compound, symmetry, system, method, result, measured
trigonal HfMoN2 (hafnium molybdenum nitride), P312, -, DFT (LDA), density of states within about 0.4 eV of the Fermi level 0.322 states/eV per atom, -
tetragonal La-Pt-In-Ga compound LaPtInGa2, P4/nmm, "neutral point defect V(Pt), 30-atom cell", DFT-PBEsol, density of states within about 0.4 eV of the Fermi level 0.431 states/eV per atom, -
SrPdMnGe2, F222, -, PBEsol+SOC, "density of states within about 0.4 eV of the Fermi level 0.556 states/eV per atom; largest spin moment on one atom 3.138 μB; largest orbital moment on one atom, in size 0.007 μB", -
hexagonal Ta-Co-Al compound Ta2CoAl3, P63/mmc, "neutral point defect O(i), 36-atom cell", HSE03, density of states within about 0.4 eV of the Fermi level 0.482 states/eV per atom, -
hexagonal Nb4B7C, P-6m2, -, MS-B86bl, density of states within about 0.4 eV of the Fermi level 0.203 states/eV per atom, -
monoclinic Ti-Mo-Co compound TiMo6Co, C2/m, "neutral point defect Ti(Mo) (next to 3 Co, 10 Mo and 1 Ti), 24-atom cell", DFT-HSE06, density of states within about 0.4 eV of the Fermi level 0.551 states/eV per atom; spin polarisation near the Fermi level 12.76 %; net spin moment of the cell 6.333 μB; largest spin moment on one atom 2.103 μB, -
La2Co5B4, Fmmm, -, TM, density of states within about 0.4 eV of the Fermi level 0.468 states/eV per atom, -
cubic Ca6InO8 (calcium indium oxide), Fm-3m, "neutral point defect Kr(i), 30-atom cell", DFT-PBEsol, density of states within about 0.4 eV of the Fermi level 0.311 states/eV per atom, -
cubic Cu-Au-In compound CuAu3In8, Pm-3m, -, DFT-PBEsol, density of states within about 0.4 eV of the Fermi level 0.314 states/eV per atom; highest zone-centre vibration of the computed cell 165.5 cm⁻¹, -
orthorhombic Ir2Co5NiGe4 (iridium cobalt nickel germanide), Fmm2, -, MGGAC, density of states within about 0.4 eV of the Fermi level 0.436 states/eV per atom; spin polarisation near the Fermi level -49.86 %; largest spin moment on one atom 1.590 μB, -
tetragonal copper thiochromite, I41/amd, -2% biaxial strain in the (001) plane, optB88-vdW, density of states within about 0.4 eV of the Fermi level 0.406 states/eV per atom; spin polarisation near the Fermi level 79.50 %; largest spin moment on one atom 2.705 μB, -
tetragonal ordered Zr0.5Ti0.5Ir2Cu, P4/mmm, at 6 GPa, SOGGA, density of states within about 0.4 eV of the Fermi level 0.714 states/eV per atom, -
rhombohedral Bi3Y8SbTe4, R-3m, "point defect Br(Te) (site 1 of 2), 1 in 8", r²SCAN+D3(BJ), density of states within about 0.4 eV of the Fermi level 0.428 states/eV per atom, -
orthorhombic Rh-Pt-Pd-Sn compound RhPtPdSn, Pmmm, -, TASK, density of states within about 0.4 eV of the Fermi level 0.736 states/eV per atom, -
tetragonal Ru-Co-Al compound Ru3CoAl4, P4/mmm, "point defect Fe(Co), 1 in 4", DFT-r2SCAN, density of states within about 0.4 eV of the Fermi level 0.694 states/eV per atom, -
tetragonal Pt5PbSi (platinum lead silicide), P4/mmm, -, DFT-r2SCAN, density of states within about 0.4 eV of the Fermi level 0.207 states/eV per atom, -
orthorhombic ordered In2Si0.5Ge0.5STe2, Amm2, at 0.5 GPa, DFT-HSE06, density of states within about 0.4 eV of the Fermi level 0.340 states/eV per atom, -
TaPtS2Se2, P3m1, "neutral Pt-on-Ta antisite, 24-atom cell", r²SCAN+SOC, density of states within about 0.4 eV of the Fermi level 0.285 states/eV per atom, -
high-temperature V3O5, C2/c, at 5 GPa, GAM, density of states within about 0.4 eV of the Fermi level 0.612 states/eV per atom; spin polarisation near the Fermi level 99.70 %; largest spin moment on one atom 1.812 μB, "V3O5 (P2/c) at ambient pressure: ordered moment 0.67 μB (for V, 1.5 K, neutron powder diffraction)"
tetragonal Ca-Mg-Au compound CaMg2Au2, I4/mmm, "point defect In(Mg), 1 in 10", DFT (LDA), density of states within about 0.4 eV of the Fermi level 0.451 states/eV per atom, -
tetragonal V-Mo compound V3Mo5, P4/mmm, "point defect Ti(V) (site 1 of 2), 1 in 12", DFT-r2SCAN, density of states within about 0.4 eV of the Fermi level 0.630 states/eV per atom, -
Zr5Te4, I4/m, "Lu substituting for Zr (7-fold site), 1 in 15", MS1, density of states within about 0.4 eV of the Fermi level 0.661 states/eV per atom, -
orthorhombic Zr-Fe-Cd compound Zr6FeCd5, Immm, at 6 GPa, DFT-r2SCAN, density of states within about 0.4 eV of the Fermi level 0.644 states/eV per atom, -
L12 NbRu3, Pm-3m, "Zr substituting for Nb, 25% Zr", WC, density of states within about 0.4 eV of the Fermi level 1.133 states/eV per atom, -